{"compound": "V3CuN", "space_group": "Pm-3m", "method": "DFT-LDA", "remark": "without LO-TO splitting", "highest zone-center phonon [cm⁻¹]": 800}
{"compound": "8H-zinc sulfide", "method": "r2SCANh", "remark": "without LO-TO splitting", "highest zone-center phonon [cm⁻¹]": 347, "experimental value": "ZnS (F-43m): highest zone-centre phonon = 278 cm⁻¹ (at 16 K, by Raman scattering)"}
{"compound": "Hg2ZnS3 (mercury zinc sulfide)", "space_group": "P3m1", "method": "r²SCAN", "remark": "without LO-TO splitting", "highest zone-center phonon [cm⁻¹]": 321}
{"compound": "K2Fe2O(AsO4)2", "space_group": "Pnma", "method": "r2SCAN+U", "remark": "without LO-TO splitting", "highest zone-center phonon [cm⁻¹]": 945}
{"compound": "stannite Ag2CdSnSe4", "system": "+4.5% biaxial strain in the (110) plane, other dimensions held", "method": "r²SCAN", "remark": "without LO-TO splitting", "highest zone-center phonon [cm⁻¹]": 207}
{"compound": "LuInO3 (lutetium indium oxide)", "space_group": "Pnma", "method": "r²SCAN", "remark": "has imaginary modes; without LO-TO splitting", "highest zone-center phonon [cm⁻¹]": 646}
{"compound": "Tl2CaO2", "space_group": "R-3m", "method": "r2SCAN+rVV10", "remark": "without LO-TO splitting", "highest zone-center phonon [cm⁻¹]": 458}
{"compound": "intermetallic Ru2Ni3Ag", "space_group": "P4/mmm", "method": "GGA-PBEsol", "remark": "without LO-TO splitting", "highest zone-center phonon [cm⁻¹]": 262}
{"compound": "BaSr2S3 (barium strontium sulfide)", "space_group": "Immm", "method": "HSEsol", "remark": "without LO-TO splitting", "highest zone-center phonon [cm⁻¹]": 226}
{"compound": "CdSnSe2", "space_group": "P4/mmm", "system": "on the lattice of PbSnSe2", "method": "HSE", "remark": "without LO-TO splitting", "highest zone-center phonon [cm⁻¹]": 92}
{"compound": "H (hydrogen)", "space_group": "P6_3/mmc", "method": "DFT-LDA", "remark": "without LO-TO splitting", "highest zone-center phonon [cm⁻¹]": 4144}
{"compound": "FeCO3 (iron carbonate)", "space_group": "C2/c", "method": "r2SCAN+U", "remark": "without LO-TO splitting", "highest zone-center phonon [cm⁻¹]": 1409}
{"compound": "r-boron nitride", "space_group": "R3m", "system": "at 1.5 GPa", "method": "rev-vdW-DF2", "remark": "without LO-TO splitting", "highest zone-center phonon [cm⁻¹]": 1349, "experimental value": "BN (rhombohedral, ABC stacking, R3m) at ambient pressure: highest zone-centre phonon = 1366 cm⁻¹ (powder, Raman spectroscopy)"}
{"compound": "intermetallic TiV2Ga3", "space_group": "Cmmm", "system": "+2.4% uniaxial strain along [010], other dimensions held", "method": "r²SCAN", "remark": "without LO-TO splitting", "highest zone-center phonon [cm⁻¹]": 311}
{"compound": "Rb2Cu2HfS4", "space_group": "C222", "system": "+3% uniaxial strain along [001]", "method": "AM05", "remark": "without LO-TO splitting", "highest zone-center phonon [cm⁻¹]": 386}
{"compound": "NiAs-type titanium monoselenide", "space_group": "P6_3/mmc", "system": "+2% biaxial strain in the (11-20) plane", "method": "DFT-LDA", "remark": "without LO-TO splitting", "highest zone-center phonon [cm⁻¹]": 268}